Simulation summary

YSbBr6 in C2 / HSE06+D3 / theoretical minimum direct energy gap 3.84 eV / mass per unit volume 4.33 g/cc / energy relative to competing phases 22 meV/atom
Fe2CuLi7O10 in P-1 / r2SCAN+U / theoretical minimum direct energy gap 1.46 eV
CaMn4Pd3O12 in Im-3 / PBE / theoretical minimum direct energy gap 0.07 eV
ScMgBaF7 in Amm2 / HSE06 / theoretical minimum direct energy gap 8.31 eV
BaAuGaH4 in P63mc / HSE06 / theoretical minimum direct energy gap 2.49 eV
CrVO4 in Cc / PBE / theoretical minimum direct energy gap 0.63 eV
AgLiBr2 in R-3m / HSE06 / theoretical minimum direct energy gap 3.89 eV
RbXeF5 in Cm / HSE06 / theoretical minimum direct energy gap 5.65 eV
KIBr2Cl2 in Ima2 / r2SCAN+rVV10 / theoretical minimum direct energy gap 2.30 eV
Sr2TiMoO6 in Fm-3m / HSE06 / theoretical minimum direct energy gap 0.60 eV / mass per unit volume 5.62 g/cc
MoMgO4 in Imm2 / PBE / theoretical minimum direct energy gap 4.42 eV; vs measured: MoMgO4 (C2/m): optical gap = 4.97 eV (the energy at which the edge's Urbach tails converge, from 100 to 500 K, by optical absorption, on a single crystal)
Na3ScO2N6 in C2/m / HSE06 / theoretical minimum direct energy gap 5.11 eV
NiRb2P2 in Pnma / HSE06 / theoretical minimum direct energy gap 2.17 eV
Be5Sb2Br4 in P31m / HSE06 / theoretical minimum direct energy gap 2.99 eV
Li2Zn2Se3 in R-3m / HSE06+D3 / theoretical minimum direct energy gap 2.47 eV / mass per unit volume 4.61 g/cc / energy relative to competing phases 87 meV/atom
elpasolite LaLiCs2Br6 / HSE06 / theoretical minimum direct energy gap 5.39 eV / mass per unit volume 4.01 g/cc / energy relative to competing phases 20 meV/atom; vs measured: LaLiCs2Br6 (elpasolite, Fm-3m): density = 4.1 g/cm³ (approximate value, Ce-doped)